Computed values

When TiCo4Al3 (I4/mmm) (pressure: 9 GPa) is calculated with PBEsol+DMFT, the electronic heat capacity coefficient γ is 24.384 mJ/(mol K²). In experiments on LaNiO3 (R-3c), the Sommerfeld coefficient is 11.7 mJ/(mol K²) (on a single crystal). In experiments on LaNiO3 (perovskite, R-3c), the density is 7.212 g/cm³ (from unit-cell volume). We ran r²SCAN+U on LaNiO3 (I4/mcm) and found that its energy above hull is 0.0 meV/atom, its states at Fermi level is 0.12 per eV per atom, its unenhanced Sommerfeld coefficient is 1.40 mJ/(mol K²) and its density is 7.19 g/cm³. When G-phase MnAl12 (pressure: 20 GPa) is calculated with PBEsol+DMFT, the electronic heat capacity coefficient γ is 6.21 mJ/(mol K²). When CuPdTe2 (P-3m1) is calculated with r²SCAN, harmonic, the ratio of the lowest phonon gap's upper edge to its lower (1 if there is no gap) by r2SCAN is 1, the zero-point energy by r2SCAN is 18.4 meV per atom and the vibrational entropy at 298 K by r2SCAN is 182.4 J/(mol K). When Sr2AlMoO6 (I4/mmm) is calculated with r²SCAN+U, the vibrational entropy (50 K) is 11 J/(mol K), the vibrational entropy (100 K) is 48 J/(mol K), the vibrational entropy (200 K) is 131 J/(mol K), the vibrational entropy (298 K) is 202 J/(mol K), the vibrational entropy (600 K) is 353 J/(mol K) and the vibrational entropy (1000 K) is 474 J/(mol K). When Sr4Pt3Au (Pmm2) is calculated with r2SCAN, the energy above hull is 12 meV/atom, the cohesive energy is 4.33 eV/atom, the states at Fermi level is 0.28 per eV per atom, the unenhanced Sommerfeld coefficient is 5.20 mJ/(mol K²), the density is 8.70 g/cm³ and the formation energy with spin-orbit coupling is -0.827 eV/atom. When amorphous Si65H19N16 at 2.004 g/cm³ is calculated with r²SCAN+rVV10 (remark: a learned potential made the glass), the vibrational entropy at 300 K is 1.88 k_B per atom and the zero-point energy is 102 meV/atom. When CaRuB (P4/nmm) is calculated with r²SCAN+rVV10, the energy above hull is 0.0 meV/atom, the cohesive energy is 5.39 eV/atom, the states at Fermi level is 0.55 per eV per atom, the unenhanced Sommerfeld coefficient is 3.87 mJ/(mol K²) and the density is 4.00 g/cm³. When Ni3Sb (Pmmn) is measured, the formation enthalpy is -75.3 kJ/mol (δ). We ran r2SCAN on Ni3Sb (Pmmn) and found that its energy above hull is 27 meV/atom, its cohesive energy is 4.23 eV/atom, its states at Fermi level is 0.70 per eV per atom, its unenhanced Sommerfeld coefficient is 6.60 mJ/(mol K²), its density is 9.87 g/cm³ and its formation energy with spin-orbit coupling is -0.096 eV/atom. When AuCu2GaS4 (I-42m) (biaxially strained by +1% in the (001) plane) is calculated with PBEsol+DMFT, the electronic heat capacity coefficient γ is 15.648 mJ/(mol K²). When MgAg6Zn12 (R-3m) is calculated with r2SCAN, the energy above hull is 48 meV/atom, the cohesive energy is 1.95 eV/atom, the states at Fermi level is 0.21 per eV per atom, the unenhanced Sommerfeld coefficient is 9.7 mJ/(mol K²) and the density is 8.14 g/cm³. We ran r²SCAN, harmonic, at constant volume on Hf8C2O (C2/m) and found that its harmonic heat capacity at 298 K by r2SCAN is 239 J/(mol K). We ran PBEsol+DMFT on Mg2NiSi (P63/mmc) and found that its electronic heat capacity coefficient γ is 3.816 mJ/(mol K²). When Ca3Cr2Ti3O12 (Ia-3d) is calculated with r²SCAN+U, the vibrational entropy (50 K) is 12 J/(mol K), the vibrational entropy (100 K) is 66 J/(mol K), the vibrational entropy (200 K) is 212 J/(mol K), the vibrational entropy (298 K) is 346 J/(mol K), the vibrational entropy (600 K) is 642 J/(mol K) and the vibrational entropy (1000 K) is 882 J/(mol K). When Ag3NiPd3O8 (C2/m) is calculated with r²SCAN+U, the energy above hull is 113 meV/atom, the states at Fermi level is 0.24 per eV per atom, the unenhanced Sommerfeld coefficient is 8.2 mJ/(mol K²) and the density is 7.46 g/cm³. We ran r2SCAN on U2Ru2Sn (P4/mbm) and found that its energy above hull is 14 meV/atom, its cohesive energy is 5.72 eV/atom, its states at Fermi level is 0.97 per eV per atom, its unenhanced Sommerfeld coefficient is 11.40 mJ/(mol K²), its density is 13.1 g/cm³ and its formation energy with spin-orbit coupling is -0.416 eV/atom. We ran r²SCAN+rVV10 on Sc3In3HfSe8 (R-3m) and found that its isochoric heat capacity (50 K) is 159 J/(mol K), its isochoric heat capacity (100 K) is 276 J/(mol K), its isochoric heat capacity (200 K) is 344 J/(mol K), its isochoric heat capacity (298 K) is 360 J/(mol K), its isochoric heat capacity (600 K) is 370 J/(mol K) and its isochoric heat capacity (1000 K) is 374 J/(mol K). When Cs2UO2Se2 (C2/m) is calculated with r²SCAN+rVV10, the isochoric heat capacity (50 K) is 77.7 J/(mol K), the isochoric heat capacity (100 K) is 120.4 J/(mol K), the isochoric heat capacity (200 K) is 147.7 J/(mol K), the isochoric heat capacity (298 K) is 158.2 J/(mol K), the isochoric heat capacity (600 K) is 168.7 J/(mol K) and the isochoric heat capacity (1000 K) is 172.2 J/(mol K). When YCoHfN3 (Pnma) is calculated with PET-OMat, harmonic, on a structure that the potential relaxed and DFT didn't, the ratio of the lowest phonon gap's upper edge to its lower (1 if there is no gap) by a learned potential is 1.35, the zero-point energy by a learned potential is 61.9 meV per atom and the vibrational entropy at 298 K by a learned potential is 128.4 J/(mol K). We ran r2SCAN on Ba4PdPt3 (Pmm2) and found that its energy above hull is 34 meV/atom, its cohesive energy is 4.44 eV/atom, its states at Fermi level is 0.08 per eV per atom, its unenhanced Sommerfeld coefficient is 1.60 mJ/(mol K²), its density is 8.65 g/cm³ and its formation energy with spin-orbit coupling is -0.734 eV/atom. When HfZrTiNi2Pd2As4 (Pm) is calculated with r2SCAN, the energy above hull is 25 meV/atom, the cohesive energy is 4.97 eV/atom, the states at Fermi level is 0.15 per eV per atom, the unenhanced Sommerfeld coefficient is 3.8 mJ/(mol K²), the density is 8.60 g/cm³ and the formation energy with spin-orbit coupling is -0.816 eV/atom. We ran r2SCAN on Mg2AlTaN4 (Pmn2_1) and found that its vibrational entropy (50 K) is 4.8 J/(mol K), its vibrational entropy (100 K) is 22.4 J/(mol K), its vibrational entropy (200 K) is 69.6 J/(mol K), its vibrational entropy (298 K) is 116.8 J/(mol K), its vibrational entropy (600 K) is 229.6 J/(mol K) and its vibrational entropy (1000 K) is 324.8 J/(mol K). We ran PBEsol+DMFT on a (0001)-oriented film of CoCu4 (thickness ≈ 10 Å, indexed as {111} in the underlying cubic cell, Ag substituted for the outermost Cu) and found that its electronic heat capacity coefficient γ is 40.075 mJ/(mol K²). We ran r2SCAN on Mg6Ge2Si (Immm) and found that its vibrational entropy (50 K) is 13.5 J/(mol K), its vibrational entropy (100 K) is 63.9 J/(mol K), its vibrational entropy (200 K) is 170.1 J/(mol K), its vibrational entropy (298 K) is 248.4 J/(mol K), its vibrational entropy (600 K) is 397.8 J/(mol K) and its vibrational entropy (1000 K) is 511.2 J/(mol K). When Ba2MgWO6 (Fm-3m) is calculated with a learned potential, harmonic, on a structure that the potential relaxed and DFT didn't, the ratio of the lowest phonon gap's upper edge to its lower (1 if there is no gap) by a learned potential is 1.08, the zero-point energy by a learned potential is 61.2 meV per atom and the vibrational entropy at 298 K by a learned potential is 216 J/(mol K). We ran r2SCAN on Rb3Cu2HgF9 (P-3m1) and found that its energy above hull is 25 meV/atom, its cohesive energy is 3.51 eV/atom, its states at Fermi level is 0.12 per eV per atom, its unenhanced Sommerfeld coefficient is 4.3 mJ/(mol K²), its density is 5.58 g/cm³ and its formation energy with spin-orbit coupling is -2.283 eV/atom. We ran r²SCAN+rVV10 on VTe5 (Cmcm) and found that its energy above hull is 73 meV/atom, its cohesive energy is 3.11 eV/atom, its states at Fermi level is 0.12 per eV per atom, its unenhanced Sommerfeld coefficient is 1.68 mJ/(mol K²), its density is 6.03 g/cm³ and its formation energy with spin-orbit coupling is -0.196 eV/atom. We ran PBEsol+DMFT on Ca2IrRh3 (R-3m) and found that its electronic heat capacity coefficient γ is 17.544 mJ/(mol K²). When Sr2LaGe6 (P6/mmm) is calculated with r2SCAN, the energy above hull is 79 meV/atom, the cohesive energy is 3.98 eV/atom, the states at Fermi level is 0.41 per eV per atom, the unenhanced Sommerfeld coefficient is 8.64 mJ/(mol K²) and the density is 5.51 g/cm³. In experiments on BeTe (F-43m), the linear thermal expansion coefficient is 7.66 10⁻⁶/K (300 K, handbook value). We ran PET-OMAD-S (machine-learned potential) on zinc blende BeTe and found that its mean linear thermal expansion coefficient at 300 K is 6.987 10⁻⁶/K, its mean Grüneisen parameter at 300 K is 0.794, its heat capacity at constant pressure at 300 K is 41.26 J/(mol K) and its entropy at 298.15 K is 53.28 J/(mol K). When Am4Pd3Cu (Pmm2) is calculated with r2SCAN, the cohesive energy is 3.69 eV/atom, the states at Fermi level is 0.58 per eV per atom, the unenhanced Sommerfeld coefficient is 10.88 mJ/(mol K²), the density is 11.84 g/cm³ and the formation energy with spin-orbit coupling is -0.549 eV/atom. When HfNb2Si2C5 (P3m1) is calculated with PBEsol+DMFT, the electronic heat capacity coefficient γ is 9.59 mJ/(mol K²).